orthorhombic Ca3SSe2 (Immm, #71); LDA (remark: doubtful); electron band mass: 0.37 m_e
CaCo2SiP (I4mm); r²SCAN; magnitude of C_Q(Co): 27.5 MHz; highest Co NQR frequency: 5.65 MHz; silicon electric field gradient (V_zz): 3.63 ×10²¹ V/m²; Si-site field-gradient asymmetry parameter: 0.10; phosphorus electric field gradient (V_zz): 3.84 ×10²¹ V/m²; P-site field-gradient asymmetry parameter: 0.04
KSr4(BO3)3 (Ama2); r²SCAN; mean Bader atomic volume of potassium: 18.6 Å3; mean Bader atomic volume of strontium: 15.9 Å3; mean Bader atomic volume of boron: 1.7 Å3; mean Bader atomic volume of oxygen: 15.6 Å3
Al3BC3 (P63/mmc), (10-10) surface, against: water; HSE06, as a correction to r²SCAN+rVV10 (remark: the crystal distorts in a learned potential); surface ionisation energy calculated with HSE06: 5.09 eV; surface HSE06 electron affinity: 2.45 eV
monoclinic Al16Ni7SrO32 (C2, #5); r²SCAN+U; bulk modulus B_0: 202 GPa
trigonal ScSbTe3 (P3m1, #156), temperature: 300; Boltzmann equation in r²SCAN+rVV10; lattice thermal conductivity (κ_xx + κ_yy + κ_zz)/3 at 300 K (r2SCAN, BTE): 2.77 W/m-K; lattice thermal conductivity along the least conductive direction at 300 K (dispersion-corrected r2SCAN): 0.74 W/m-K; ratio of κ_L in the most conductive direction to that in the least conductive at 300 K (Boltzmann transport, r²SCAN): 5.14; r2SCAN+vdW average phonon linewidth-to-frequency ratio at 300 K: 1.8 %; Wigner coherence term as a fraction of the total lattice thermal conductivity at 300 K (r2SCAN, Boltzmann transport): 1.91 %
C4H5N9Zn (P21/c); r²SCAN+rVV10; zinc electric field gradient (V_zz): 2.96 ×10²¹ V/m²; Zn-site field-gradient asymmetry parameter: 0.37; magnitude of C_Q(Zn): 8.73 MHz; highest Zn NQR frequency: 2.55 MHz
tetragonal Al2MnFe (P4/mmm, #123), Ni at the Fe position, 1 of 8 replaced; MACE-MPA-0 (machine-learned potential); substitution energy: -0.66 eV
1L-Mg(OH)2/1L-GeS; r²SCAN+rVV10; interlayer binding energy: 15.2 meV Å⁻²; interlayer spacing: 2.34 Å; interface dipole: -0.295 eV
monoclinic Bi2Ir (P2_1/c, #14), conduction electrons; HSE06+SOC; Seebeck coefficient at 300 K and a carrier concentration of 1e+18 cm⁻³: -68 μV K⁻¹; Seebeck coefficient at 300 K and a carrier concentration of 1e+19 cm⁻³: -128 μV K⁻¹; Seebeck coefficient at 300 K and a carrier concentration of 1e+20 cm⁻³: -78 μV K⁻¹; Seebeck coefficient at 300 K and a carrier concentration of 1e+21 cm⁻³: -46 μV K⁻¹
rhombohedral AlScO3 (R-3, #148); r²SCAN; mass per unit volume: 3.98 g cm⁻³; decomposition energy (negative if stable): 70 meV atom⁻¹; cohesive energy: 6.74 eV/atom; vs measured: AlScO3 (perovskite, Pnma): density = 4.28 g/cm³
cubic AlLi3N2 (Ia-3, #206); HSE06; computed electronic band gap: 4.15 eV; vs measured: band gap = 4.4 eV (direct)
Ba2MnO3 (C2/c), neutral Ba vacancy, site 8f at 0.23 0.21 0.35, Ba-rich; r²SCAN+U; change in net magnetic moment: 0.0 μB
monoclinic In2Na2GeS6 (Cc, #9); r²SCAN+rVV10; effective hole mass 3° away from the [101] direction: 0.65 m_e; effective hole mass 3° away from the [10−1] direction: 8.3 m_e; m*_h,b: 17 m_e
tetragonal Pd2BaAs2 (I4/mmm, #139); HSE06; computed electronic band gap: 0.00 eV; vs measured: Pd2BaAs2 (P4/mmm): band gap = 0 eV (a metal, no gap)
cubic GaFeNbLi (F-43m, #216), j: 0.4, double counting: fixed, bands: r2scan, kelvin: 600; r²SCAN+DMFT at 600 K with J = 0.4 eV and a fixed double counting; magnetic-ion contribution to the states at the poorer edge of the DMFT gap (0 if there is no gap or a wide band sets it): 0.00 %